Calculated properties

Within HSE06, CuBS2 (I-42d, tetragonal) (+4.5% uniaxial strain along [001], other dimensions held) is found to have a calculated bandgap energy of 3.08 eV. As measured, CuBS2 (I-42d) has an optical gap of 3.61 eV (at an unstated temperature, by diffuse reflectance, on a powder).

Within r2SCAN, CaMg4In2 (P42/mnm) is found to have a calculated bandgap energy of 0.00 eV.

The (10-10) surface of Cd2ZnSe3 (P31m) (12.6 Å film) was studied in HSE06, where its calculated bandgap energy equals 2.38 eV. Experimentally, bulk Cd2ZnSe3 (alloy, P63mc) has a band gap of 1.99 eV (295 K, photoluminescence).

LiNpSbS4 (Imma, orthorhombic) was studied in HSE06, where its calculated bandgap energy equals 1.30 eV.